{"formula": "Ba4Pd3Au", "sg": "Pmm2", "xc": "DFT-r2SCAN", "bulk modulus K [GPa]": 34}
{"formula": "CsMnP", "sg": "P4/nmm", "xc": "r2SCAN+rVV10", "hole effective mass in the ab plane [mₑ]": 0.60}
{"formula": "Mg8PdCu2", "sg": "Immm", "xc": "DFT-r2SCAN", "V/N [Å3/atom]": 18}
{"formula": "D03 Fe3Ge", "case": "FM state", "xc": "DFT-r2SCAN", "remark": "doubtful", "V/N [Å3/atom]": 12, "experiment": "Fe3Ge (P63/mmc): volume = 12.21 Å³/atom (diffraction)"}
{"formula": "Ag2CuSn", "sg": "P4/mmm", "case": "Pd-on-Cu substitution (Pd_Cu), 1 of 8 replaced", "xc": "DFT (LDA)", "average DOS within approximately ±0.4 eV of the Fermi level [states/eV per atom]": 0.315}
{"formula": "AuZr2S4", "sg": "Fd-3m", "xc": "DFT-r2SCAN", "computed band gap with SOC [eV]": 0.00}
{"formula": "Sr2Pt3Al4Ge", "sg": "P-4m2", "xc": "DFT-r2SCAN", "N(EF) [per eV per atom]": 0.49}
{"formula": "BiPtS3", "sg": "Pnma", "xc": "r2SCAN+rVV10", "net magnetization [Bohr magnetons per atom]": 0.0}
{"formula": "TiTa3O6", "sg": "P6322", "xc": "r2SCAN+U", "V/N [Å3/atom]": 12}
{"formula": "C49-titanium disilicide", "case": "at a temperature of 600 K", "xc": "DFT-r2SCAN", "median speed of the phonons responsible for heat conduction along the easiest heat-flow direction [km/s]": 2.8, "median lifetime of heat-carrying phonons along the direction of highest thermal conductivity [ps]": 3.9}
{"formula": "ordered Sc0.5In0.5N", "sg": "I41/amd", "case": "under 2.5 GPa pressure", "xc": "DFT-HSE06", "computed lowest direct band-gap energy E_dir [eV]": 2.895}
{"formula": "Lu2ZrO5", "sg": "Cmc21", "case": "gap: HSE06, wavelength: 589, thickness: 500", "xc": "DFT-r2SCAN", "computed Kane parameter Ep for the transition across the lowest direct bandgap [eV]": 1.05}
{"formula": "ordered Hf0.8Ti0.2C(100) surface", "sg": "I4/m", "case": "HfC termination above HfC and HfC", "xc": "DFT-r2SCAN", "electron work function [eV]": 3.8}
{"formula": "Ca2MgIn", "sg": "P4/mmm", "xc": "DFT-r2SCAN", "bulk modulus K [GPa]": 33}
{"formula": "RbMgPdCl6", "sg": "C2", "xc": "r2SCAN+rVV10", "minimum palladium–chlorine bond distance d_min [Å]": 2.33, "minimum magnesium–chlorine bond distance d_min [Å]": 2.43, "minimum rubidium–chlorine bond distance d_min [Å]": 3.23}
{"formula": "K3PaU2S6", "sg": "C2/m", "xc": "r2SCAN+rVV10", "maximum sphere-projected spin moment [μ_B]": 2.53}
{"formula": "Na4BaO3", "sg": "Cc", "xc": "DFT-r2SCAN", "valence-band separation Ev1 − Ev2 [eV]": 0.00}
{"formula": "LaSeO3Cl", "sg": "P21/m", "xc": "DFT-r2SCAN", "remark": "doubtful", "hole conductivity effective mass (directional harmonic mean) [mₑ]": 4.846}
{"formula": "rock-salt calcium monosulfide", "xc": "DFT-HSE06", "computed direct gap Eg^dir [eV]": 4.32, "experiment": "smallest direct gap = 5.34 eV (NaCl type, single crystal, 2 K, direct gap at X point)"}
{"formula": "KWO2F3", "sg": "Imma", "xc": "DFT-r2SCAN", "E_hull [meV per atom]": 18, "atomization energy per atom [eV per atom]": 5.22, "mass per unit volume [g/cm3]": 4.56, "ΔEf with SOC [eV per atom]": -2.763}
{"formula": "YbPtIn", "sg": "P-62m", "xc": "DFT-r2SCAN", "electron occupation of the 5s subshell per indium atom": 1.0, "occupied In 5s band center relative to the Fermi level [eV]": -5.97, "electron occupation of the 5p subshell per indium atom": 2.0, "occupied In 5p band center relative to the Fermi level [eV]": -2.98}
{"formula": "VRe", "sg": "R-3m", "xc": "RPA@r2SCAN", "ΔE relative to Imma [meV per atom]": 387.0}
{"formula": "Ti3H4", "sg": "Fd-3m", "xc": "DFT-r2SCAN", "mass per unit volume [g/cm3]": 3.96, "energy relative to competing phases [meV per atom]": 38, "atomization energy per atom [eV per atom]": 3.78, "Fermi-level density of states [per eV per atom]": 0.04}
{"formula": "ThPtAl4Ge2", "sg": "R-3m", "xc": "DFT-r2SCAN", "L*": 78, "CIE 1976 a* coordinate": 0.00, "CIE 1976 b* coordinate": 3, "colour coordinate C* (CIELAB)": 3}